Computed values

Task: estimate the r2SCAN result for BAsO4 [F-43m].
Answer: V/N 15 Å3/atom
In the lab, BAsO4 (P3121) shows a volume of 10.25 Å³/atom (diffraction).